FHOV (P2$_1$2$_1$2$_1$)
functional: r2SCAN+U
absolute value of the nuclear quadrupole coupling constant of oxygen: 6.27 MHz
O NQR frequency ν$_{NQR}$ (highest line): 1.86 MHz
H-site V$_{zz}$: 3.92 ×10²¹ V/m²
η$_Q$(H): 0.03
absolute value of the nuclear quadrupole coupling constant of hydrogen: 0.271 MHz
H NQR frequency ν$_{NQR}$ (highest line): 0.206 MHz

Ca$_2$F$_7$Sr (C2/m)
functional: r²SCAN
convex hull distance ΔE$_{hull}$: 70 meV per atom
E$_{coh}$: 4.97 eV atom⁻¹
ρ: 3.40 g/cc

InSSbSe$_2$ (P3m1), nanosheet, 2-layer-thick film
functional: r2SCAN+D3(BJ)
remark: doubtful
surface IP: 4.81 eV

S$_2$Sb (C2/m), S vacancy defect (VS), Wyckoff position 4i (0.42, 0, 0.45), at the chemical potential limit that most favours the defect
functional: r2SCAN+rVV10 with HSE06 band edges
formation energy ΔE$_f$ with the Fermi level at the center of the bandgap: 0.39 eV

ordered Cd$_{0.75}$Hg$_{0.25}$S$_{0.5}$Se$_{0.5}$ (R3m), (10$\bar{1}$0) biaxial strain, ε = +2%
functional: optB88-vdW
strain energy: 4.506 meV per atom
mean in-plane stress (negative in compression): 1.254 GPa

Ba$_2$CuF$_6$ (I4/mmm)
functional: OFR2
mean atomic volume: 14.5 A^3/atom
measured: Ba2CuF6 (Cmce): volume = 15.09 Å³/atom (diffraction)

CdGeLi$_2$ (F$\bar{4}$3m)
functional: HSEsol
mean atomic volume: 16.2 A^3/atom

Ag$_2$GeS$_2$Te (Imm2)
functional: HSE06+SOC
intrinsic σ/τ along the a axis at 600 K: 0.00061 ×10¹⁸ per Ω m s
intrinsic σ/τ along the a axis at 900 K: 0.032 ×10¹⁸ per Ω m s
intrinsic σ/τ along b at 600 K: 9.3e-05 ×10¹⁸ per Ω m s
intrinsic σ/τ along b at 900 K: 0.0035 ×10¹⁸ per Ω m s
relaxation-time-normalized electrical conductivity of the undoped crystal parallel to the c axis at 600 K: 0.00023 ×10¹⁸ per Ω m s
relaxation-time-normalized electrical conductivity of the undoped crystal parallel to the c axis at 900 K: 0.0095 ×10¹⁸ per Ω m s